DFT results

formula	symmetry	system	functional	remark	result	observed
Al7Ag2Y3	#166	-	r²SCAN	-	cell volume per atom 19 Å3/atom	-
niobium-doped MoS2 with a dopant concentration of 10^20.7 cm⁻³, grown at 700 °C and anion share 0.7	-	-	VASP (PBEsol with hybrid band edges)	-	log10 of the free hole concentration p in cm⁻³ 20.70; acceptor level E_A 0.177 eV; supersaturation expressed as a chemical potential difference 0.392 eV	-
WTiC	R3m	-	r²SCAN	-	cell volume per atom 13 Å3/atom	-
AlIn2P2Sb	#119	in the Ga2AlP2Sb lattice	LDA	-	computed bandgap energy 0.6 eV	-
Sc2AgO4H	#166	-	r²SCAN+rVV10	-	computed bandgap energy 3.2 eV	-
AlMgTe2Br	#156	-	r²SCAN+rVV10	-	cell volume per atom 30 Å3/atom	-
GaCuSc2	#225	-	PBEsol	-	net magnetization 0.0 μB/atom	-
antifluorite Li2Te	#225	under 4.5 GPa pressure	GW (G0W0 from PBE)	-	computed bandgap energy 3.4 eV	-
CoCu2Sr2O2Se2	#139	-	r²SCAN	-	formation enthalpy -1.5 eV per atom	-
Cu4LaF12	#71	-	r²SCAN	-	maximum local magnetic moment 0.88 μB; J_s 0.00 T; absolute DOS spin polarization at E_F 0.0 %; magnetic energy difference ΔE = E_other − E_FM (lowest-energy other order) -14 meV per magnetic atom	-
(110) Au2Mn surface	#139	4.7 Å slab	SevenNet-l3i5 (machine-learned potential)	-	E_surf 0.8 J/m2	-
CrCa2SbO6	#11	-	r²SCAN+U	-	maximum local magnetic moment 2.42 μB; J_s 0.00 T; magnetic energy difference ΔE = E_other − E_FM (lowest-energy other order) -15 meV per magnetic atom	CrCa2SbO6 (P21/c): ordered moment = 2.564 μB (for Cr, 2 K, neutron powder diffraction), saturation moment per atom = 0.236 μB (powder, 5 K, magnetometry)
ordered Nb0.75Ta0.25N	#187	-	AM05	-	formation enthalpy -1.2 eV per atom	-
CdLiCsS2	#119	-	HSE06	-	computed E_g (direct) 3.18 eV; theoretical density 4.02 g/cm³; decomposition energy ΔE_d (compound minus competing phases) -47 meV atom⁻¹	-
IrNbB3	#63	-	r²SCAN	-	width of the hyperbolic energy window 0.00 eV; chroma in the L*a*b* color space 3; lightness in CIE L*a*b* colour space 77; CIELAB a* 2; CIELAB b* -2; minimum plasma energy over polarizations 3.26 eV	-
CsCl·3H2O	P-6	-	r²SCAN	-	cell volume per atom 18 Å3/atom	-
Ti5Cu13Se16	#25	-	r²SCAN+rVV10	-	formation enthalpy -0.6 eV per atom	-
RuIrCuAg	P4mm	-	PET-OMat-S (machine-learned potential)	without LO-TO splitting	highest-frequency Γ mode without LO–TO splitting 237 cm⁻¹	-
cubic perovskite CaKF3	-	-	PBEsol	without LO-TO splitting	highest-frequency Γ mode without LO–TO splitting 425 cm⁻¹	-
PdCrSb2	-	(10-10) film, about 7 Å thick, with As for the outermost Sb	AM05	-	net magnetization 0.7 μB/atom	-
PdRhEu	#91	-	r²SCAN	-	shear modulus 50 GPa; tensile modulus 131 GPa	-
MgLiC12	#191	-	LDA	-	computed bandgap energy 0.0 eV	-
CuBaO2	#62	-	r²SCAN	-	formation enthalpy -1.8 eV per atom	-
ordered SrHf0.5Ti0.5O3	#25	-	revPBE	doubtful	directional harmonic mean hole mass ⟨1/m_h*⟩⁻¹ 1.348 m_0	-
zinc-blende BP	#216	+3% biaxial (001) strain at constant perpendicular cell length	PBEsol	-	energy relative to the unstrained structure 25.91 meV atom⁻¹; average in-plane stress (σ_xx + σ_yy)/2 (tensile > 0) 11.34 GPa	-
SrLiBr3	#63	-	r²SCAN+rVV10	-	ε_s 13	-
WSiN2	#156	-	optB86b-vdW	-	density of states within about 0.2 eV of the Fermi energy 0.088 states/eV per atom	-
Al3As2Sb	#156	+1% biaxial (0001) strain at constant perpendicular cell length	WC	-	computed bandgap energy 0.3 eV	-
Ni2NaO4	#166	-	r²SCAN+rVV10	-	formation enthalpy -1.3 eV per atom	-
zinc-blende CdTe	F-43m	+1% biaxial strain in the (001) plane	B3PW91	-	computed bandgap energy 1.8 eV	unstrained CdTe (F-43m): band gap = 1.44 eV
NaH3F4	#155	-	r²SCAN	-	electronic dielectric constant 1.66; lowest optical phonon frequency at Γ 75 cm⁻¹; highest Γ-point phonon frequency including LO–TO splitting 2931 cm⁻¹	-
ordered Cd0.5Hg0.5Se0.5Te0.5	#156	-	Stillinger-Weber (force field)	-	lowest zone-center optical phonon frequency (negative if imaginary) 50.71 cm⁻¹	-